Calculated properties

According to PBE+D3(BJ), Sb_{Sn} in S3 Se1 Sn1 Ti1 [#156] (1 out of 4) has a cell length a of 3.563 Å, a lattice parameter c of 11.55 Å, a ⟨d⟩ from the doped site to its 6 NNs of 2.591 Å and a relative change in volume per atom of 0.339 %.
Experimentally, unstrained CdS (cubic, F-43m) has a density of 4.83 g/cm³ (298 K). Experimentally, unstrained CdS (zincblende, F-43m) has a = 5.81 Å (298 K). According to DFT-PBEsol, zinc-blende cadmium(II) sulfide (ε_biax = +2% in the (111) plane) has a cell length a of 5.878 Å, a theoretical density of 4.730 g/cm3, an average nearest-neighbour interatomic distance of 2.536 Å, a shortest Cd–neighbor distance in the first coordination shell of 2.536 Å, a d_max from Cd to its first coordination shell of 2.549 Å and an out-of-plane strain normal to (111) of -1.817 %.
Measurements on ZnSe (P63mc) at ambient pressure find a = 4.003, c = 6.54 Å (single crystal). Measurements on ZnSe (wurtzite, P63mc) at ambient pressure find a density of 5.26 g/cm³ (300 K). At the DFT-PBEsol level, wurtzite zinc(II) selenide (external pressure of 0.5 GPa) shows a cell length a of 3.970 Å, a lattice parameter c of 6.525 Å, a theoretical density of 5.384 g/cm3, an average nearest-neighbour interatomic distance of 2.435 Å, a shortest Zn–neighbor distance in the first coordination shell of 2.435 Å and a d_max from Zn to its first coordination shell of 2.439 Å.
According to DFT (r2SCAN), Ge3 N8 Si2 Sn1 [#44] has a cell length a of 5.785 Å, a lattice constant b of 5.830 Å and a lattice parameter c of 8.220 Å.
In experiments on ZnO (F-43m), a = 4.47 Å (zinc-blende). In experiments on ZnO (zincite, P63mc), the density is 5.606 g/cm³. According to DFT-PBEsol, B3 zinc(II) oxide has a cell length a of 4.559 Å, a theoretical density of 5.706 g/cm3, an average nearest-neighbour interatomic distance of 1.974 Å, a shortest O–neighbor distance in the first coordination shell of 1.974 Å and a d_max from O to its first coordination shell of 1.974 Å.
Measurements on MgTiO3 (geikielite, R-3) at ambient pressure find a density of 3.895 g/cm³. Measurements on MgTiO3 (geikielite, ilmenite type, R-3) at ambient pressure find a = 5.054, c = 13.898 Å (299 K, X-ray diffraction). At the DFT-PBEsol level, geikielite (MgTiO3) [R-3] (at 5 GPa) shows a cell length a of 5.013 Å, a lattice parameter c of 13.68 Å, a theoretical density of 4.021 g/cm3, an average nearest-neighbour interatomic distance of 1.890 Å, a shortest Ti–neighbor distance in the first coordination shell of 1.857 Å and a d_max from Ti to its first coordination shell of 2.078 Å.
At the DFT (r2SCAN) level, S_{Sb} (site 2 of 5) in Al4 In1 Sb5 [#8] (1 out of 15) shows a cell length a of 7.653 Å, a lattice constant b of 4.396 Å, a lattice parameter c of 18.02 Å, a ⟨d⟩ from the doped site to its 4 NNs of 2.514 Å and a relative change in volume per atom of -1.995 %.
As measured, Ge1 Sb1 Ti1 (P4/nmm) has a = 3.702, c = 8.214 Å (single crystal, 295 K, single-crystal X-ray diffraction). At the DFT-PBEsol level, Ge1 Sb1 Ti1 [#129] shows a cell length a of 3.675 Å, a lattice parameter c of 8.146 Å, a theoretical density of 7.315 g/cm3 and an average nearest-neighbour interatomic distance of 2.717 Å.
According to DFT-PBEsol, InAl2P2As [I-4m2] (-3% biaxial strain in the (001) plane) has a cell length a of 3.889 Å, a lattice parameter c of 17.55 Å, a theoretical density of 3.823 g/cm3, an average nearest-neighbour interatomic distance of 2.398 Å, a shortest P–neighbor distance in the first coordination shell of 2.362 Å and a d_max from P to its first coordination shell of 2.509 Å.
Experiment gives unstrained CaZn2Sb2 (P-3m1) a = 4.441, c = 7.464 Å (diffraction). At the DFT (r2SCAN) level, CaZn2Sb2 [P-3m1] (-1.5% biaxial strain in the (0001) plane) shows a cell length a of 4.374 Å, a lattice parameter c of 7.531 Å, a theoretical density of 5.513 g/cm3, an average nearest-neighbour interatomic distance of 2.769 Å, a shortest Zn–neighbor distance in the first coordination shell of 2.664 Å and a d_max from Zn to its first coordination shell of 2.786 Å.
In experiments on ZrC (face-centred cubic, Fm-3m) at ambient pressure, a = 4.67 Å. In experiments on ZrC (fcc, Fm-3m) at ambient pressure, the density is 6.7 g/cm³. According to DFT-PBEsol, B1 zirconium monocarbide (external pressure of 12 GPa) has a cell length a of 4.600 Å, a theoretical density of 7.044 g/cm3, an average nearest-neighbour interatomic distance of 2.300 Å, a shortest C–neighbor distance in the first coordination shell of 2.300 Å, a d_max from C to its first coordination shell of 2.300 Å and a (V − V0)/V0 of -4.530 %.
As measured, Cu2O (cuprite, Pn-3m) at ambient pressure has a = 4.27 Å and a density of 6.14 g/cm³ (from specific gravity). At the DFT (r2SCAN) level, Cu2O [Pn-3m] (at 4 GPa) shows a cell length a of 4.216 Å, a theoretical density of 6.340 g/cm3, an average nearest-neighbour interatomic distance of 1.826 Å, a shortest O–neighbor distance in the first coordination shell of 1.826 Å, a d_max from O to its first coordination shell of 1.826 Å and a (V − V0)/V0 of -2.830 %.
At the DFT-PBE level, Ge1 Si4 [#166] shows a cell length a of 3.903 Å, a lattice parameter c of 47.77 Å, a theoretical density of 2.924 g/cm3, an average nearest-neighbour interatomic distance of 2.373 Å, a shortest Ge–neighbor distance in the first coordination shell of 2.400 Å and a d_max from Ge to its first coordination shell of 2.484 Å.
As measured, Al2Cu (I4/mcm) has a = 6.06, c = 4.87 Å (θ) and a density of 4.34 g/cm³ (θ, tetragonal). According to DFT-PBEsol, θ-Al₂Cu [#140] has a cell length a of 5.996 Å, a lattice parameter c of 4.833 Å, a theoretical density of 4.492 g/cm3, an average nearest-neighbour interatomic distance of 2.511 Å, a shortest Cu–neighbor distance in the first coordination shell of 2.416 Å and a d_max from Cu to its first coordination shell of 2.558 Å.
At the DFT (r2SCAN) level, Hg1 S1 Se1 Zn1 [#156] shows a cell length a of 4.086 Å, a lattice parameter c of 6.738 Å, a theoretical density of 6.426 g/cm3, an average nearest-neighbour interatomic distance of 2.421 Å and a minimum interatomic distance of 2.320 Å.
At the DFT (r2SCAN) level, Ru3 Ta2 Ti1 [#123] shows a cell length a of 3.067 Å, a lattice parameter c of 9.732 Å, a theoretical density of 12.93 g/cm3 and an average nearest-neighbour interatomic distance of 2.694 Å.
When KLaS2 (R-3m) is measured, a = 4.264 Å (α-NaFeO2 type, X-ray diffraction). At the DFT-PBEsol level, potassium lanthanum sulfide (KLaS₂) [#166] shows a cell length a of 4.242 Å, a lattice parameter c of 21.70 Å, a theoretical density of 3.568 g/cm3, an average nearest-neighbour interatomic distance of 2.966 Å and an average nearest-neighbor distance around K (CN = 6) of 3.228 Å.
At the DFT (r2SCAN) level, Ba1 I3 K1 [#127] shows a cell length a of 9.068 Å, a lattice parameter c of 6.685 Å, a theoretical density of 3.366 g/cm3, an average nearest-neighbour interatomic distance of 3.485 Å and a minimum distance from Ba to any other atom of 3.343 Å.
Experimentally, VB2 (C32 (AlB2 type), P6/mmm) at ambient pressure has a = 2.998, c = 3.055 Å. Experimentally, VB2 (hexagonal, P6/mmm) at ambient pressure has a density of 5.1 g/cm³ (theoretical density). According to DFT-PBEsol, AlB2-type vanadium diboride (external pressure of 10 GPa) has a cell length a of 2.954 Å, a lattice parameter c of 2.947 Å, a theoretical density of 5.410 g/cm3, an average nearest-neighbour interatomic distance of 1.888 Å, a shortest V–neighbor distance in the first coordination shell of 2.254 Å and a d_max from V to its first coordination shell of 2.254 Å.
In experiments on NiSi3P4 (I-42m), a = 5.155, c = 10.345 Å (tetragonal famatinite type, 300 K, powder XRD). According to DFT-PBEsol, NiSi3P4 [I-42m] has a cell length a of 5.163 Å, a lattice parameter c of 10.35 Å, a theoretical density of 3.211 g/cm3, an average nearest-neighbour interatomic distance of 2.191 Å, a shortest P–neighbor distance in the first coordination shell of 2.142 Å and a d_max from P to its first coordination shell of 2.280 Å.
According to DFT-PBE, Ag1 Bi1 S1 [#62] has a cell length a of 12.48 Å, a lattice constant b of 4.397 Å and a lattice parameter c of 6.401 Å.
Experimentally, unstrained TaN (B_h, P-6m2) has a = 2.936, c = 2.885 Å. Experimentally, unstrained TaN (phase not stated) has a density of 13.7 g/cm³. At the DFT-PBEsol level, theta-tantalum mononitride (+1.5% uniaxial strain parallel to [11̄00]) shows a cell length a of 2.954 Å, a lattice parameter c of 2.865 Å, a theoretical density of 15.10 g/cm3, an average nearest-neighbour interatomic distance of 2.216 Å, a shortest Ta–neighbor distance in the first coordination shell of 2.216 Å and a d_max from Ta to its first coordination shell of 2.231 Å.
When GaAs (F-43m) is measured, a = 5.65 Å (300 K) and the density is 5.3 g/cm³ (298 K). According to DFT-PBEsol, zinc-blende gallium(III) arsenide has a cell length a of 5.661 Å, a theoretical density of 5.296 g/cm3, an average nearest-neighbour interatomic distance of 2.451 Å, a shortest Ga–neighbor distance in the first coordination shell of 2.451 Å and a d_max from Ga to its first coordination shell of 2.451 Å.
At the DFT-PBEsol level, Al1 N2 Sc1 [#166] (ε_biax = -0.8% in the (0001) plane) shows a cell length a of 3.009 Å, a lattice parameter c of 14.74 Å, a theoretical density of 4.308 g/cm3, an average nearest-neighbour interatomic distance of 2.101 Å, a shortest Sc–neighbor distance in the first coordination shell of 2.185 Å and a d_max from Sc to its first coordination shell of 2.185 Å.